First-principles data

- CrAsSe [Pca2$_1$, #29], magnetic ordering: 90° spiral: LDA+U calculated band gap 0.8 eV
- rock-salt MgSe [Fm$\bar{3}$m, #225]: HSEsol calculated band gap 2.7 eV [experimental value: MgSe (zinc blende, F-43m): band gap = 4.05 eV (300 K)]
- V$_2$OH$_2$F$_2$ [C2/c, #15], under +1.2% shear between [010] and [001]: hybrid DFT (HSE06) calculated band gap 2.8 eV
- C$_8$H$_5$BrO$_3$ [P2$_1$/c, #14]: r2SCAN+rVV10 calculated band gap 2.3 eV
- PdS$_2$O$_7$ [Cmcm, #63]: hybrid DFT (HSE06) calculated band gap 2.5 eV
- ZrNiCu$_4$ [F$\bar{4}$3m, #216]: HISS calculated band gap 0.0 eV
- CdIn$_4$P$_4$S [R3m, #160]: DD-r2SCANH with spin-orbit coupling calculated band gap 1.4 eV
- ordered SbSeBr$_{0.25}$Cl$_{0.75}$ [P3m1, #156]: r2SCAN+D3(BJ) calculated band gap 1.1 eV
- Y$_2$TeS$_2$ [Immm, #71]: DD-RSH-CAM with spin-orbit coupling calculated band gap 2.7 eV
- Ta$_3$Si$_2$ [P4/mbm, #127]: hybrid DFT (HSE06) calculated band gap 0.0 eV
- SrCa$_2$GeO [P4/mmm, #123]: hybrid DFT (HSE06) calculated band gap 0.2 eV
- Cu2ZnGeSe2S2 [Fmm2]: hybrid DFT (HSE06) calculated band gap 1.1 eV [experimental value: Cu2ZnGeSe2S2 (alloy, I-4): band gap = 1.69 eV (film, external quantum efficiency edge)]